r2SCAN run on orthorhombic SrB4Se7 [Pmn21, #31] finished: electron effective mass = 0.63 m_e
r2SCAN run on Ba2CuAl7 [P-4m2] finished: ρλ figure of merit along the worst transport axis = 37.9 ×10⁻¹⁶ Ω m²
r2SCAN+rVV10 run on monoclinic ScZrTe4 [P2/m, #10] finished: Sc-3d N(EF) per eV per Sc atom = 0.15, Zr-4d N(EF) per eV per Zr atom = 0.20, Te-5s N(EF) per eV per Te atom = 0.006, Te-5p N(EF) per eV per Te atom = 0.43
MACE-MPA-0 (machine-learned potential) run on tetragonal cobalt diantimonide [I4/mcm, #140] finished: G_VRH = 26.09 GPa, E_VRH = 72.53 GPa, c11 = 171.4 GPa, c12 = 86.92 GPa, c13 = 79.91 GPa, c33 = 156.7 GPa
r2SCAN run on Hf4Pd3Pt [Pm] finished: first-neighbor distance r(Hf–Pd) = 2.74 Å, first-neighbor distance r(Hf–Pt) = 2.75 Å
HSEsol run on Bi4O7 [P-1] finished: calculated direct band gap = 2.50 eV, calculated band gap with SOC = 2.33 eV, ρ_calc = 9.45 g cm⁻³, decomposition energy (negative if stable) = -13 meV atom⁻¹; vs lab value: band gap 1.82 eV (powder, UV-vis diffuse reflectance), band gap 1.89 eV (optical gap quoted from earlier work)
r2SCAN run on monoclinic Na3Tl2InO6 [C2/m, #12] finished: me* (DOS) = 0.28 m_e, Nc at 300 K = 3.7e+18 cm⁻³, energy distance from the lowest conduction band to the next = 3.26 eV, effective mass of holes = 3.8 m_e, effective hole mass for density of states calculations = 7.5 m_e, effective density of states in the valence band at 300 K = 5.1e+20 cm⁻³
r2SCAN run on aluminium antimonide finished: high-frequency dielectric constant ε∞ (r2SCAN) = 10.15; vs lab value: electronic permittivity 10.24
r2SCAN run on tetragonal HfSnO4 [I-4m2, #119], absolute temperature 600 K finished: median group velocity of heat-carrying phonons along the direction of lowest thermal conductivity = 2.0 km s⁻¹, median τph (heat carriers, lowest-κ direction) = 11 ps
r2SCAN run on Mg14HfSn [Amm2] finished: cell volume per atom = 22.2 Å³ per atom
mBEEF run on rhombohedral Ca2NiCu [R3m, #160], (11-20) surface, 4.0 Å thick film finished: D(E) averaged from about 0.2 eV below to about 0.2 eV above EF = 0.702 states/eV per atom
r2SCAN+rVV10 run on Cmcm LaRh(010) on R-3 Ba2BiSbO6(11-20) finished: shortest distance across the interface = 2.12 Å, interface dipole = -0.90 eV